{"formula": "K2Cd3GeP4", "sg": "P-3m1", "xc": "r2SCAN", "bulk modulus B0 [GPa]": 41}
{"formula": "TiTaSi", "sg": "Fddd", "xc": "r2SCAN", "mean formation energy of a set of vacancies [eV]": 3.04}
{"formula": "AgLaO2", "sg": "R-3m, no. 166", "xc": "r2SCAN", "high-frequency dielectric constant": 4.48, "ionic permittivity": 7.04, "n": 2.12, "double refraction": 0.060, "sub-bandgap reflectance": 0.128, "electronic polarisability [Å³ per formula unit]": 9.96}
{"formula": "ZnCaBaSb2", "sg": "Cmc21, no. 36", "xc": "HSE06 with spin–orbit coupling", "intrinsic Seebeck coefficient at 600 K with DOS scattering [μV K⁻¹]": -62, "intrinsic Seebeck coefficient at 900 K with DOS scattering [μV K⁻¹]": -81}
{"formula": "L10 FePd", "sg": "P4/mmm", "xc": "PBEsol+DMFT at 600 K with a fixed double counting", "smaller of the magnetic-ion shares of the valence and conduction band edge states in DMFT, taken as 0 when no gap exists or a wide band sets it [%]": 0.00, "mean persistent Fe moment (DMFT) [μB]": 2.77}
{"formula": "Ca2PaIr2", "sg": "C2/c", "xc": "r2SCAN", "Fermi-level DOS including spin-orbit effects [per eV per atom]": 0.43}
{"formula": "TiPb3O5", "sg": "P21, no. 4", "xc": "r2SCAN", "NLO coefficient d_powder [pm/V]": 3.99, "maximum second-order NLO coefficient d for co-polarized fundamental and SH waves [pm/V]": 6.94, "Miller δ [pm/V]": 0.061}
{"formula": "ZrCr2Li3S6", "sg": "C2/m, no. 12", "xc": "r2SCAN", "worst-axis resistivity scaling figure of merit ρ0 × λ [×10⁻¹⁶ Ω m²]": 106}
{"formula": "Sc2SbTe", "sg": "R-3m, no. 166", "xc": "r2SCAN+rVV10", "shear modulus [GPa]": 42, "tensile modulus [GPa]": 104}
{"formula": "Ca2BaSe3", "sg": "P-3m1, no. 164", "case": "calculated at 300 K", "xc": "r2SCAN+rVV10", "median MFP of heat-carrying phonons [nm]": 22, "κ-weighted median phonon speed [km s⁻¹]": 1.9, "κ-weighted median phonon relaxation time [ps]": 12}
{"formula": "ZrLiCsF6", "sg": "P312, no. 149", "xc": "HSE06", "single-crystal elastic constant C13 [GPa]": 12.99, "single-crystal elastic constant C33 [GPa]": 34.00, "single-crystal elastic constant C44 [GPa]": 9.49, "VRH Poisson's ratio": 0.310, "longitudinal sound velocity vl (polycrystalline) [km s⁻¹]": 3.259, "vt (polycrystal) [km s⁻¹]": 1.709}
{"formula": "RhRu", "sg": "I41/amd, no. 141", "xc": "r2SCAN", "basal-plane ρλ [10⁻¹⁶ Ω m²]": 3.889, "(ρλ)_c [10⁻¹⁶ Ω m²]": 4.527}
{"formula": "BaHfB2O6", "sg": "R-3c, no. 167", "xc": "r2SCAN", "bulk modulus B0 [GPa]": 100}
{"formula": "WZnCa2N4", "sg": "Pmn21, no. 31", "xc": "r2SCAN shifted to the HSE06 gap", "E_onset (direct absorption, α = 1/μm) [eV]": 3.65, "theoretical blueshift of the absorption onset from the bandgap [eV]": 0.26, "E_onset (direct absorption, α = 10/μm) [eV]": 4.14, "α at 589 nm (direct transitions only) [per μm]": 0.00, "theoretical maximum power conversion efficiency of a 0.5 μm thick solar cell from direct absorption [%]": 0.8}
{"formula": "InAl2P2As", "sg": "I-4m2", "xc": "PET-OMat-S (machine-learned potential)", "polycrystalline shear modulus in the Voigt-Reuss-Hill approximation [GPa]": 38.31, "polycrystalline Young's modulus (Hill) [GPa]": 97.10, "single-crystal elastic constant C11 [GPa]": 128.9, "single-crystal elastic constant C12 [GPa]": 28.58, "single-crystal elastic constant C13 [GPa]": 52.06, "single-crystal elastic constant C33 [GPa]": 102.3}
{"formula": "LaCN2Cl", "sg": "P21/m, no. 11", "case": "native La interstitial (La_i)", "xc": "r2SCAN with HSE06 band edges", "unpaired electron count at charge +3": 0.00, "unpaired electron count at charge +2": 1, "unpaired electron count at charge +1": 0.00, "unpaired electron count at charge 0": 1}
{"formula": "Ga6ZnAg", "sg": "C2/m, no. 12", "xc": "r2SCAN", "reflectivity at 450 nm [%]": 81, "reflectivity at 550 nm [%]": 81, "reflectivity at 633 nm [%]": 80, "reflectivity at 650 nm [%]": 80}
{"formula": "orthorhombic BaPbO3 (121) covered by cubic ErNiSb (110)", "xc": "r2SCAN+rVV10", "work of separation (WoS) [J m-2]": 3.74, "shortest nearest-neighbor distance across the interface [Å]": 1.97}
{"formula": "amorphous Ge48As14Te30Se8", "xc": "r2SCAN with HSE06's shift", "remark": "a learned potential made the glass", "refractive index n at λ = 1550 nm": 4.606}
{"formula": "orthorhombic SrZnO2 (001) covered by fcc Co (111)", "xc": "r2SCAN+rVV10", "shortest nearest-neighbor distance across the interface [Å]": 1.97, "dipole potential step across the interface [eV]": 1.72}
{"formula": "CrCoNi6", "sg": "Amm2", "xc": "r2SCAN", "ωp [eV]": 4.06, "root-mean-square Fermi velocity [×10⁵ m/s]": 2.64, "ρ0 × λ [×10⁻¹⁶ Ω m²]": 9.66, "lowest plasma frequency ωp [eV]": 3.79, "ωp,max [eV]": 4.30, "ρλ product along the best axis [×10⁻¹⁶ Ω m²]": 8.58}
{"formula": "CaSc2Pd3", "sg": "P4/mmm", "xc": "r2SCAN", "spectral width of the hyperbolic regime [eV]": 0.00, "mean ε2 over 800–2500 nm (interband only, no Drude term)": 24}
{"formula": "Hf3WC4", "sg": "P63/mmc", "xc": "r2SCAN", "bulk modulus B0 [GPa]": 282}
{"formula": "Ge7Si25", "sg": "P1", "case": "(010) surface, ending in Ge2Si6 over Ge2Si6 and GeSi7, from the bulk band edges", "xc": "r2SCAN", "surface ionization energy [eV]": 5.02}
{"formula": "Zr6AlN8", "sg": "P3m1, no. 156", "xc": "r2SCAN", "heat of formation [eV/atom]": -1.72}
{"formula": "Al2IrRhBa", "sg": "I-4m2, no. 119", "xc": "r2SCAN+rVV10+SOC", "average volume per atom [A^3/atom]": 20.6}
{"formula": "copper iron selenide", "sg": "P-42m, no. 111", "xc": "r2SCAN+D3", "remark": "D3 may have made this false", "average volume per atom [A^3/atom]": 20.7, "lab value": "CuFeSe2 (P-42c): volume = 21.12 Å³/atom (diffraction)"}
{"formula": "Zn3RuFe2", "sg": "P4/mmm, no. 123", "case": "cell parameters taken from Fe2RuAl3", "xc": "r2SCAN", "remark": "doubtful: it relaxed to a cell whose proportions differ from the given one's by over 8%", "lowest optical phonon frequency at Γ (imaginary shown as negative) [cm-1]": 116.5}
{"formula": "ZnTi(BO3)2", "sg": "P21/c", "case": "Si on B's site", "xc": "r2SCAN with HSE06 band edges", "remark": "further charges may be stable", "transition level ε(0/+1) measured from the VBM [eV]": 3.34, "transition level ε(0/+1) measured down from the CBM [eV]": 1.05}
{"formula": "Pd4MgCa2As3", "sg": "P-4m2, no. 115", "xc": "r2SCAN", "average volume per atom [A^3/atom]": 19.0}
{"formula": "a-Si0.7Ba0.3O1.7–GaN interface", "xc": "r2SCAN with hybrid band edges", "remark": "a learned potential made the glass", "VBM of the semiconductor relative to the insulator [eV]": 1.634}
{"formula": "magnesite (MgCO3)", "sg": "R-3c", "xc": "r2SCAN", "bulk modulus B0 [GPa]": 120, "lab value": "bulk modulus = 117 GPa"}